Calculated properties

Calculations on TiVCN (P3m1) with DFT (PBEsol) yield a softest optical mode frequency at q = 0 (negative if unstable) of 259.3 cm-1, an ab-plane electron-phonon resistivity at 300 K of 33.68 uOhm cm, a c-axis electron-phonon resistivity at 300 K of 16.68 uOhm cm, a total EPC strength λ of 0.299 and an electron mean free path (EMFP) at 300 K of 8.375 nm. With r2SCAN+rVV10, we obtain for NiMn₂TiO₆ (R3, #146) a calculated density of 5.25 g/cm3, an energy relative to the most stable decomposition products of 27 meV per atom and a cohesive energy (E_coh) of 5.70 eV/atom. Calculations on BaCuF₄ (Cmc2₁, #36) with HSE06 hybrid DFT yield a calculated direct band gap of 4.51 eV. Calculations on LuNaSSe (I41md) (+1.5% uniaxial strain along [110], other dimensions held) with DFT (PBE) yield an εs of 26.6. Calculations on PdV₂S₆ (C2/m, #12) with r2SCAN+rVV10 yield a net magnetization of 0.00 Bohr magnetons per atom. Calculations on K₂Sb₂Al₂O₇ (P3̄m1, #164) with r2SCAN+rVV10 yield a volume of 16.8 Å^3/atom. In experiments on K2Sb2Al2O7 (P-3m1), the volume is 17.00 Å³/atom (293 K, diffraction). Calculations on Ca3AsN (Pnma) with r2SCAN+rVV10 yield a calculated density of 3.29 g/cm3, an energy relative to the most stable decomposition products of -154 meV per atom and a cohesive energy (E_coh) of 4.23 eV/atom. With r2SCAN meta-GGA, we obtain for Cu₃Ga₄Al (R3̄m, #166) a calculated density of 6.80 g/cm3, a cohesive energy (E_coh) of 3.44 eV/atom and a density of states at the Fermi level of 0.22 per eV per atom. Calculations on Na₂SnO₂ (sodium stannite) (P2₁/c, #14) with r2SCAN+rVV10 yield a calculated VBM–CBM gap of 2.30 eV. With r2SCAN meta-GGA, we obtain for YSc3Ge2 (P4/nmm) a calculated VBM–CBM gap of 0.00 eV. Calculations on cubic dicalcium silicide with r2SCAN+rVV10 yield a pressure coefficient of the highest zone-center phonon frequency of 9.30 cm⁻¹ per GPa, a mode Grüneisen parameter of the highest-frequency zone-center phonon of 1.61, a pressure coefficient of the highest-frequency Raman mode of 5.23 cm⁻¹ per GPa, a minimum Grüneisen parameter of zone-center modes above 50 cm⁻¹ of 1.07, a bulk modulus under hydrostatic pressure of 40 GPa and a maximum phonon frequency ω_max at the Gamma point (no NAC) of 230 cm-1. With PET-OMat-S (machine-learned potential), we obtain for NiAs-type nickel monoantimonide (at a pressure of 5 GPa) a softest optical mode frequency at q = 0 (negative if unstable) of 141.7 cm-1. Calculations on Li₃MnIrO₅ (C2/m, #12) with r2SCAN meta-GGA yield a net magnetization of 0.00 Bohr magnetons per atom. With r2SCAN meta-GGA, we obtain for LaRuIrBe2 (I4mm) a net magnetization of 0.00 Bohr magnetons per atom. With r2SCAN+rVV10, we obtain for K₂HfAs₂ (Ibam, #72) a volume of 33.0 Å^3/atom. Calculations on RbK₄Cl₅ (P4/m, #83) with r2SCAN+rVV10 yield a formation enthalpy of -2.26 eV/atom.